When LaF3 (hexagonal LaF3 type, P-3c1, Z = 6) is measured, the unit cell volume is 328.8 Å³.
Researchers measured RhSb3 (skutterudite, Im-3, Z = 8, 298 K) and found that its unit cell volume is 786.1 Å³.
Researchers measured Cr (bcc, Im-3m, 2 atoms per cell, 300 K) and found that its unit cell volume is 24.14 Å³.
When CoSc2 (CuAl2 type, I4/mcm, Z = 4) is measured, the unit cell volume is 228.2 Å³.
When Co2B (C16 type, I4/mcm, Z = 4) is measured, the unit cell volume is 106.2 Å³.
Researchers measured RhYb (CsCl type, Pm-3m, 2 atoms per cell, 298 K) and found that its unit cell volume is 37.49 Å³.
When BaSm2ZnO5 (Pnma, 36 atoms per cell, diffraction) is measured, the unit cell volume is 527.1 Å³.
Researchers measured LaPd2Sb2 (P4/nmm, Z = 2, polycrystal) and found that its unit cell volume is 214.2 Å³.
When LiI (rock salt, Fm-3m, 8 atoms per cell, X-ray diffraction) is measured, the unit cell volume is 216 Å³.
When Er (hcp, P63/mmc, 2 atoms per cell, 298 K) is measured, the unit cell volume is 61.35 Å³.
Researchers measured LaSi2 (α-ThSi2 type, I41/amd, Z = 4) and found that its unit cell volume is 252 Å³.
When EuZnGe (hexagonal ZrBeSi-type, P63/mmc, Z = 2, single crystal, 300 K, synchrotron single-crystal XRD) is measured, the unit cell volume is 142.2 Å³.